compound  space group  system  functional  remark  result  measured
ε-Cu3Sn  No. 63  -  r2SCAN  -  bulk elastic modulus 124 GPa  Cu3Sn (Pmmn): bulk modulus = 113.8 GPa (ultrasonic pulse-echo)
BaSrAuN  No. 63  electron carriers  r2SCAN with spin–orbit coupling  The undoped crystal's own electrons and holes change the coefficient by 10 μV/K or more up to 10¹⁸ per cm³ at 300 K, up to 10²⁰ at 600 K and up to 10²⁰ at 900 K, and the second set's often at heavier doping and lower temperature too. Those values hang on the gap, and on giving electrons and holes the same relaxation time. r2SCAN usually makes a gap too narrow  Seebeck coefficient S at T = 600 K and doping concentration 1e+18 cm⁻³ -64 uV/K; Seebeck coefficient S at T = 600 K and doping concentration 1e+19 cm⁻³ -115 uV/K; Seebeck coefficient S at T = 600 K and doping concentration 1e+20 cm⁻³ -164 uV/K; Seebeck coefficient S at T = 600 K and doping concentration 1e+21 cm⁻³ -49 uV/K  -
Li2CrZr2S6  No. 12  -  r2SCAN  -  DOS at the Fermi level 0.26 per eV per atom  -
ZnAlBS4  I-4  -  r2SCAN  -  bulk elastic modulus 69 GPa  -
La4Se3S  Pm-3m  -  PBEsol  -  longitudinal acoustic velocity (polycrystalline average) 4.506 km s⁻¹; speed of sound (shear waves, polycrystal) 2.420 km s⁻¹; elastic-constant Debye temperature TD 269.5 K  -
CsLiMgPo2  I-4m2  -  r2SCAN+rVV10  -  formation energy per atom -1.1 eV per atom  -
ordered AuIn0.5Ga1.5  No. 115  -  r2SCAN  -  Re εr at 633 nm wavelength -5.4; ε″(633 nm) 28  -
K4SrU3O12  Im-3m  -  r2SCAN  -  ηQ(U) 0.00  -